Simulation summary

SrRuNi in Imma was studied in GGA-PBEsol, where its volume equals 17.4 Å³ per atom.
rhombohedral Sb in R3̄m ((101̄0) biaxial strain, ε = -3%) was studied in HSE12s (remark: without LO-TO splitting), where its highest zone-center phonon equals 166 cm⁻¹. Experimentally, unstrained Sb (R-3m) has a highest zone-centre phonon of 155.8 cm⁻¹ (single crystal, 7 K, femtosecond pump-probe reflectivity).
Within HSE06 + SOC, conduction-band electrons in Ag₃PTe₄ in Pmn2₁ is found to have a highest power factor over relaxation time (with a coefficient of at least 100 microvolt per K, 300 K) of 6.9 ×10¹⁰ W/(m K² s).
Ga5N2P3 in R3m was studied in GGA-PBEsol (remark: without LO-TO splitting), where its highest zone-center phonon equals 615 cm⁻¹.
GeBi₄STe₆ in P3̄m1 was studied in rVV10, where its bulk modulus equals 36 GPa.
Fm-3m Al(111) on R-3 NiTiO3(0001) was studied in r²SCAN+rVV10 with HSE06 band edges (remark: this method failed a lab check: a barrier's change between two metals on one substrate), where its electron barrier equals 0.96 eV and its hole barrier equals 3.21 eV.
Ce3AlVS7 in P63 was studied in r²SCAN shifted to the HSE06 gap, where its refractive index at 589 nm (across c) equals 2.59 and its refractive index at 589 nm (along c) equals 2.60.
Within optB88-vdW, CsBaBr₃ in R3̄c (remark: doubtful: it includes the strain energy of another functional's geometry) is found to have a formation energy of -2.35 eV per atom.
Within r²SCAN, ScZrPSe in R3m is found to have an interband ε2 (3 eV) of 8.8 and an interband ε2 (5 eV) of 9.1.
TiSi2-type TiGe₂ ((001) biaxial strain, ε = +0.5%) was studied in DFT-LDA, where its lowest optical phonon at the zone centre (negative if imaginary) equals 90.20 cm⁻¹.
Conduction-band electrons in aluminate sodalite Cd₄Al₆O₁₂Te was studied in r²SCAN + SOC, where its highest power factor over relaxation time (300 K) equals 2.4 ×10¹⁰ W/(m K² s), its highest power factor over relaxation time (600 K) equals 6.7 ×10¹⁰ W/(m K² s) and its highest power factor over relaxation time (900 K) equals 12 ×10¹⁰ W/(m K² s).
Within r²SCAN+rVV10 with HSE06 band edges, Bi vacancy in BiCuS2 in Pnma (in the growth that favours it most) (remark: further charges may be stable) is found to have a formation energy with Fermi level in mid gap of 1.84 eV.
MgBePo2 in P-4m2 was studied in HSE (remark: doubtful: the cell and its end members may not have kept one structure), where its energy of mixing from BePo and MgPo in the F-43m structure equals 60.80 meV/atom.
Within optB86b-vdW, TiVGe in Ima2 is found to have a formation energy of -0.37 eV per atom.
CuAsS₂ in Pnma was studied in r²SCAN + SOC (remark: The undoped crystal's own electrons and holes change the coefficient by 10 μV/K or more up to 10¹⁹ per cm³ at 600 K and up to 10²⁰ at 900 K, and the second set's often at heavier doping and lower temperature too. Those values, of which some even have their sign reversed, hang on the gap, and on giving electrons and holes the same relaxation time. r2SCAN usually makes a gap too narrow), where its undoped Seebeck coefficient with scattering by density of states (300 K) equals -159 μV/K, its undoped Seebeck coefficient with scattering by density of states (600 K) equals -245 μV/K and its undoped Seebeck coefficient with scattering by density of states (900 K) equals -283 μV/K.
Within r²SCAN, BeSiAsP in I2₁2₁2₁ (T = 300 K) is found to have a cubic forces at classical thermal displacements percent of harmonic of 14, a four phonon percent of heat carrying phonons scattering of 7 and a tunnelling percent of conductivity of 0.00.